First-principles data

DFT (PBE) predicts that Sr2YBiO6 (space group P21/c) has a formation energy of -2.4 eV per atom.
HSE06+D3 predicts that POBr$_{3}$ (space group Pnma, No. 62) has a formation energy of -0.8 eV per atom. As measured, it has a formation enthalpy of -479 kJ/mol, or -0.993 eV/atom (298 K, relative to white phosphorus).
r2SCAN+rVV10 predicts that UMoO6 (space group P-1) has a formation energy of -2.6 eV per atom. Experimentally, UMoO6 (P21/c) has a formation enthalpy of -1972 kJ/mol (at 298 K, by scanning calorimetry of its decomposition).
DFT (PBEsol) predicts that MgLa$_{6}$Al (space group P4/mmm, No. 123) has a formation energy of -0.1 eV per atom.
r2SCAN+rVV10 gives ordered K$_{0.5}$Na$_{0.5}$LaO$_{2}$ (space group Pmma, No. 51) a formation energy of -2.9 eV per atom.
DFT (PBE) gives Sn2YCsS6 (space group Cmcm) a formation energy of -1.0 eV per atom.
hybrid DFT (HSE06) gives Li$_{2}$Pd(CO$_{3}$)$_{2}$ (space group P$\bar{1}$, No. 2) a formation energy of -1.5 eV per atom.
DFT (PBEsol) gives Tl$_{3}$SnF$_{5}$ (space group I4, No. 79) a formation energy of -1.8 eV per atom.
DFT (r2SCAN) gives Tl$_{2}$Sn$_{2}$S$_{3}$ (space group C2/c, No. 15) a formation energy of -0.5 eV per atom.
r2SCAN+rVV10 predicts that NaCaLa$_{2}$Sb$_{3}$ (space group Cc, No. 9) has a formation energy of -1.2 eV per atom.
r2SCAN+SOC gives TiWRuAg (space group P4mm) a formation energy of 0.0 eV per atom.
DFT (r2SCAN) predicts that A-type Sc$_{2}$O$_{3}$ has a formation energy of -3.7 eV per atom. In the lab, Sc2O3 (Ia-3) shows a formation enthalpy of -455.4 kcal/mol, or -3.95 eV/atom (298 K).